Simulation summary

Ti3Ta2NbMn3Ru3 in Cmm2 by r2SCAN -> average volume per atom 14.3 A^3/atom
Na2AgBi3ZrS8 in C2/m by PBEsol -> average volume per atom 23.5 A^3/atom
TiRhGe in P-62m by r2SCAN-L -> average volume per atom 15.3 A^3/atom
Sr4Te3 in R-3m, at 0.5 GPa by r2SCAN+rVV10 -> average volume per atom 40.1 A^3/atom
Ca3YTe4 in C2/m by r2SCAN -> average volume per atom 31.3 A^3/atom
K2LiAsI6 in R-3 by r2SCAN+rVV10 -> average volume per atom 36.8 A^3/atom
vacancy-ordered double perovskite Cs2TeBr6 in Fm-3m by LAK -> average volume per atom 37.2 A^3/atom; vs measured: volume 35.71 Å³/atom (diffraction)
InSn4Se5 in Immm by r2SCAN+rVV10 -> average volume per atom 26.4 A^3/atom